Computed values

DFT (PBEsol) predicts that GaK4Br5 in #79 has a mh* (harmonic average over directions) of 1.102 mₑ, a shear modulus (VRH average) of 7.77 GPa, a Young's modulus E in the Hill approximation of 20.00 GPa, an elastic stiffness constant C11 of 34.32 GPa and an elastic stiffness constant C12 of 9.31 GPa. hybrid DFT (HSE06) predicts that PaCuTlTe3 in #63 has a calculated VBM–CBM gap of 1.76 eV. DFT (r2SCAN) predicts that Nb4MgN3 in #166 has a ρ_calc of 7.12 g/cm3, an energy above the convex hull of competing phases of 135 meV/atom, a cohesive energy (E_coh) of 6.20 eV/atom and an electronic DOS g(EF) of 0.42 per eV per atom. r²SCAN+rVV10 predicts that NbRbCl6 in #148 has an energy above the ground-state hull of 7 meV/atom, a cohesive energy (E_coh) of 3.75 eV/atom and a ρ_calc of 3.03 g/cm3. DFT (r2SCAN) gives RuCa3O5 in #127 a calculated VBM–CBM gap of 0.00 eV. r²SCAN+U predicts that MnCd2SrF8 in #82 has an E_f of -3.02 eV/atom. r²SCAN+rVV10 predicts that Sn3Ag4Te8 in #166 has a D(EF) of 0.35 per eV per atom. r²SCAN+U gives Ni3Mo2O11Te in #12 a volume of 12.1 A^3/atom. Measurements on it find a volume of 12.08 Å³/atom (293 K, diffraction). DFT (r2SCAN) gives CaPd2AsP in I4mm an As NQCC (absolute value) of 95.5 MHz, a frequency of the uppermost As NQR line of 47.7 MHz, an electric field gradient Vzz at P of 4.48 ×10²¹ V/m² and a P quadrupolar asymmetry parameter ηQ of 0.00. r²SCAN+rVV10 gives La4SbTe7 in #115 a volume of 31.6 A^3/atom. DFT (r2SCAN) predicts that PtSrGe3 (101) in #107 has an E_surf of 0.89 J/m². DFT (r2SCAN) predicts that the (201) surface of HfTi3N4 in Cmmm (ending in HfTi3N4 over HfTi3N4) has an E_surf of 1.50 J/m². DFT (r2SCAN) gives Sn3InMg4Ba2 in #115 a number of electrons in occupied 5s states per Sn atom of 1.7, a centroid of the occupied Sn 5s PDOS (EF = 0) of -7.15 eV, a number of electrons in occupied 5p states per Sn atom of 4.1 and a centroid of the occupied Sn 5p PDOS (EF = 0) of -1.80 eV. vdW-DF-cx gives SnPb3S4 in #166 a volume of 25.4 A^3/atom. DFT (r2SCAN) gives Rb2MgSe2O6 in #166 a number of electrons in occupied 4p states per Rb atom of 6.0, a mean energy of the filled rubidium 4p states measured from the valence band edge of -9.01 eV, a number of electrons in occupied 4p states per Se atom of 2.2, a mean energy of the filled selenium 4p states measured from the valence band edge of -4.48 eV, a number of electrons in occupied 2p states per O atom of 5.0 and a mean energy of the filled oxygen 2p states measured from the valence band edge of -2.21 eV. HISS+SOC gives MgZn2Te3 in Cmc21 a calculated Eg (direct) of 2.577 eV. DFT (r2SCAN) gives CdZn4S4Te in R3m a volume of 22.4 A^3/atom. DFT (r2SCAN) gives Ni5Fe2 in #15 an elastic tensor component C11 of 282 GPa, an elastic tensor component C12 of 142 GPa, an elastic tensor component C13 of 157 GPa, an elastic tensor component C22 of 336 GPa, an elastic tensor component C23 of 141 GPa and an elastic tensor component C33 of 299 GPa. r²SCAN+rVV10 gives KInBr3 in P-3 an E_f of -1.39 eV/atom. DFT (r2SCAN) predicts that HfAgYS4 (011) in #74 (outermost layer half a layer of Y, subsurface Ag, from the bulk band edges) has a surface ionization energy of 4.25 eV. DFT (r2SCAN) gives TaW2 in P-3m1 a volume of 16.5 A^3/atom. B3PW91 predicts that hexagonal cadmium monosulfide has a calculated VBM–CBM gap of 2.51 eV. Experiment gives it a band gap of 2.42 eV. DFT (r2SCAN) predicts that Pd2LaAs2 in #139 has a La 5d PDOS at EF (states/eV/La atom) of 0.31, a La 4f PDOS at EF (states/eV/La atom) of 0.097, a Pd 4d PDOS at EF (states/eV/Pd atom) of 0.22, an As 4s PDOS at EF (states/eV/As atom) of 0.031 and an As 4p PDOS at EF (states/eV/As atom) of 0.25. DFT (PBEsol) gives BeS in P42/mnm a shear modulus (VRH average) of 45.36 GPa, a Young's modulus E in the Hill approximation of 116.3 GPa, an elastic stiffness constant C11 of 130.1 GPa, an elastic stiffness constant C12 of 68.55 GPa and an elastic stiffness constant C13 of 54.11 GPa. r²SCAN with spin–orbit coupling predicts that conduction electrons in PtSi3P2 in #1 (remark: The undoped crystal's own electrons and holes change the coefficient by 10 μV/K or more up to 10¹⁸ per cm³ at 900 K, and the second set's often at heavier doping and lower temperature too. Those values hang on the gap, and on giving electrons and holes the same relaxation time. r2SCAN usually makes a gap too narrow. HSE06 gives these bands a gap of 1.00 eV) has a maximum power factor divided by relaxation time at room temperature of 14 ×10¹⁰ W/(m K² s). DFT (PBEsol) predicts that Ba6Te2S3Se in #5 has a frequency of the lowest Γ-point optical mode (negative values denote imaginary frequencies) of 53.73 cm⁻¹, a direction-averaged optical dielectric constant of 5.590 and an isotropically averaged refractive index n(λ → ∞) of 2.364. PET-MAD-S 1.6+D3(BJ) (machine-learned potential) gives AuCa2O2I in #166 (+1.5% (10-10) biaxial strain, out-of-plane dimension fixed) an elastic strain energy of 3.993 meV/atom and an average in-plane stress (tensile positive) of 1.951 GPa. DFT (PBEsol) gives Cs3SeO4H in #215 a frequency of the lowest Γ-point optical mode (negative values denote imaginary frequencies) of 24.07 cm⁻¹, a direction-averaged optical dielectric constant of 2.808, an isotropically averaged refractive index n(λ → ∞) of 1.676 and a refractive index difference ne − no of 0.000. r²SCAN+rVV10 with HSE06 band edges gives a phosphorus-on-arsenic antisite (P_As) in In2AsP in #122 (at the chemical potential limit most favorable to the defect) a midgap formation energy of 0.04 eV. hybrid DFT (HSE06) gives NbCaO4 in #14 a calculated direct gap Eg^dir of 3.84 eV, a calculated Eg^SOC of 3.84 eV, a ρ_calc of 4.33 g/cm3 and an energy above the convex hull of competing phases of 85 meV/atom. DFT (r2SCAN) predicts that YBaSi4N7 in #186 (absolute temperature 300 K) has a median mean free path of heat-carrying phonons of 120 nm, a median heat-carrier speed of 4.2 km/s and a median lifetime of heat-carrying phonons of 24 ps. AM05 predicts that Au2Lu in #139 has an E_f of -0.84 eV/atom.